Cs2HgSe2 (Pbam) | HSE06 | computed smallest valence-to-conduction band separation at the same k-point: 2.88 eV; vs measured: band gap = 2.9 eV (powder, diffuse reflectance)
Br8CaPb2Sr (P2/m, monoclinic) | HSE06 | computed smallest valence-to-conduction band separation at the same k-point: 3.98 eV | computed Eg (with SOC): 3.33 eV | computed Eg^dir (with SOC): 3.33 eV
AgBaCuGeS4 (C2, monoclinic) | HSE06 | computed smallest valence-to-conduction band separation at the same k-point: 1.84 eV
FrFePO4·6H2O (Imm2, orthorhombic) | HSE06 | computed smallest valence-to-conduction band separation at the same k-point: 3.65 eV | computed Eg (with SOC): 3.58 eV